Computed values

Zr3Si3N8 (space group P-6) (under biaxial strain of -0.8% in the (0001) plane) was studied in PBE, where its volume per atom equals 13.7 Å³ per atom. In4P3Sb (space group I-42m) was studied in LDA (remark: without LO-TO splitting), where its highest Γ-point phonon frequency equals 327 1/cm. As measured, CaZrO3 (Pnma) has a volume of 12.87 Å³/atom (diffraction). Within HSE06, orthorhombic calcium zirconate (space group Pnma) is found to have a volume per atom of 12.8 Å³ per atom. Within HSE03, AlSc3YN5 (space group Cm) is found to have a calculated energy gap of 0.83 eV. NbVC (space group P3m1) was studied in PET-OMAD-S (machine-learned potential), where its volume per atom equals 12.2 Å³ per atom. Within r2SCAN+rVV10, SnZnLi5Sb (space group R3m) is found to have a density of 4.14 g/cm3, a formation energy ΔE_cp relative to the most competing phases of 27 meV atom⁻¹ and an atomization energy per atom of 2.52 eV/atom. PtCu2Al (space group P-3m1) was studied in PBEsol, where its average DOS within approximately ±0.2 eV of the Fermi level equals 0.419 states/eV per atom, its mean Fermi velocity ⟨v_F⟩ equals 6.053 10⁵ m/s, its G_VRH equals 69.42 GPa, its Young's modulus (Voigt–Reuss–Hill average) equals 183.8 GPa, its elastic constant C11 equals 270.9 GPa and its elastic constant C12 equals 134.5 GPa. AgCaSb (space group Pnma) was studied in HSE06, where its formation enthalpy equals -0.80 eV/atom. In experiments on ZrAl2 (P63/mmc), the band gap is 0 eV (a metal, no gap). ZrAl2 (zirconium dialuminide) (space group Fd-3m) was studied in r2SCAN, where its calculated energy gap equals 0.00 eV. In the lab, YPtSb (F-43m) shows a volume of 23.05 Å³/atom (diffraction). Within PET-OMAD-S (machine-learned potential), half-Heusler yttrium platinum antimonide is found to have a volume per atom of 23.2 Å³ per atom. Within LDA, Zn2STe (space group P-4m2) ((001) biaxial strain, ε_∥ = +3.6%, ε_⊥ = 0) is found to have an electron band mass of 0.10 m_0. Within r2SCAN+rVV10, CoNaGe2O6 (space group C2/c) is found to have a density of 5.03 g/cm3 and an atomization energy per atom of 4.87 eV/atom. Measurements on Re2Hf (P63/mmc) find a band gap of 0 eV (C14, a metal, no gap). Within PBE, Re2Hf (space group P6_3/mmc) is found to have a calculated energy gap of 0.00 eV. MoI2Cl (space group Cmcm) was studied in r2SCAN+rVV10, where its highest magnetic moment on any atom equals 1.84 μ_B and its saturation magnetic polarisation J_s equals 0.00 T. Within HSE06, Cs2WO4 (space group C2/m) is found to have a calculated minimum direct band gap of 6.37 eV. Within r2SCAN, Ru2YB2C (space group I4/mmm) is found to have a formation enthalpy of -0.37 eV/atom. WCoI5 (space group Ama2) (element: W) was studied in PBEsol+U+V (U and V by linear response), where its maximum atomic moment m_max within PBEsol+U+V equals 2.59 μ_B. In2AlP2Sb (space group I-4m2) was studied in r2SCAN, where its density equals 4.596 g/cm3, its average nearest-neighbor distance ⟨d_NN⟩ equals 2.535 angstrom, its lattice parameter a equals 4.223 angstrom, its c-axis length equals 17.84 angstrom and its mean P-site bond distance (CN = 4) equals 2.504 angstrom. TiHfSrBaO6 (space group Pmm2) was studied in LDA, where its total (electronic + ionic) dielectric constant equals 57.4. Within G0W0@r2SCAN, K3YB2O6 (space group Pnnm) is found to have a G0W0-corrected r2SCAN minimum direct band gap of 6.01 eV and an energy difference between the lowest direct and fundamental quasiparticle gaps (G₀W₀, r²SCAN starting point) of 0.00 eV. RuAlO4 (space group I4_1md) (double counting: following, kelvin: 600) was studied in PBEsol+DMFT at 600 K, paramagnetic, where its energy gap from paramagnetic DMFT equals 0.3 eV, its largest long-time local moment (z component, paramagnetic DMFT) equals 2.2 μ_B and its largest single-axis instantaneous local moment from dynamical mean-field theory equals 2.58 μ_B. H3Si2BO4 (space group I4_1) was studied in PBE, where its density equals 0.79 g/cm3, its formation energy ΔE_cp relative to the most competing phases equals 73 meV atom⁻¹ and its atomization energy per atom equals 5.08 eV/atom. NiPd (space group I41/amd) was studied in PBE, where its highest magnetic moment on any atom equals 0.84 μ_B, its saturation magnetic polarisation J_s equals 0.47 T, its absolute DOS spin polarization at E_F equals 80 % and its min(E_non-FM) − E_FM equals 68 meV per magnetic atom. Within an optimally tuned hybrid (PBE-based, with a spin-orbit correction), BiMg2K2Sb (space group P4/nmm) is found to have a calculated lowest direct band gap minus fundamental band gap from the optimally tuned hybrid of 0.00 eV.